DFT-r2SCAN predicts that tetragonal Ru2Al3 (No. 139) has a K0 of 195 GPa. DFT-r2SCAN gives SrCa2WO6 (R-3) a calculated energy gap of 3.68 eV. r2SCAN+rVV10 predicts that non-crystalline Ga0.3Ge0.1Te0.44Se0.16 (remark: a learned potential made the glass) has a harmonic heat capacity at 500 K of 0.254 J/(g K) and a harmonic heat capacity at 600 K of 0.255 J/(g K). As measured, Lu2O3 (Ia-3) has a Young's modulus of 204 GPa, a density of 9.42 g/cm³ (theoretical density) and a bulk modulus of 144 GPa (powder, equation of state). As measured, Lu2O3 (Mn2O3 type, Ia-3) has a shear modulus of 69.31 GPa (polycrystal, 293 K, 96% dense, resonance) and a Poisson's ratio of 0.287 (polycrystal, 293 K, 96% dense, resonance). DFT-r2SCAN predicts that A-type lutetia has a shear modulus of elasticity of 49.5 GPa, a Young modulus of 135 GPa, a transverse contraction ratio of 0.36, a volumetric mass density of 10.4 g/cm3, a bulk modulus −V(∂P/∂V) of 162 GPa and a universal anisotropy factor AU of 9.6. r2SCAN+U gives triclinic NiAsO3 (No. 1) an effective mass of electrons of 3.70 m₀. DFT-r2SCAN predicts that TiV4Mn5 (P4/mmm) has a shortest V–Mn bond length of 2.53 Å and a shortest Ti–Mn bond length of 2.63 Å. vdW-DF3-opt1 predicts that orthorhombic RbMg3ZnPAs2 (No. 25) has a calculated smallest valence-to-conduction band gap at the same k-point of 1.080 eV. DFT-r2SCAN gives tetragonal CuNiS2 (No. 115) an occupation n_3d per Cu atom of 9.6, an occupied Cu 3d band center relative to the Fermi level of -2.63 eV, an occupation n_3d per Ni atom of 8.5, an occupied Ni 3d band center relative to the Fermi level of -2.60 eV, an occupation n_3p per S atom of 4.8 and an occupied S 3p band center relative to the Fermi level of -4.01 eV. DFT-r2SCAN gives Zn3As2O6 (P21/c) a bulk modulus −V(∂P/∂V) of 31.4 GPa. r2SCAN+rVV10 with HSE06 band edges gives an orthorhombic LaAsTe(001)/rhombohedral Ba3As2O8(01-12) junction a valence-band edge of LaAsTe above that of Ba3As2O8 of 4.20 eV and a conduction-band edge of LaAsTe above that of Ba3As2O8 of -1.62 eV. r2SCAN with HSE06 band edges predicts that Mg(i) in monoclinic Mg2Ge3O8 (No. 12) (remark: further charges may be stable) has an unpaired electron number in the q = +2 state of 0.00 and an unpaired electron number in the q = +1 state of 1. DFT-r2SCAN gives monoclinic Mg2MnTi2S6 (No. 12) a shear modulus of elasticity of 45.0 GPa, a Young modulus of 112 GPa, a transverse contraction ratio of 0.24, a volumetric mass density of 3.26 g/cm3 and a bulk modulus −V(∂P/∂V) of 72.3 GPa.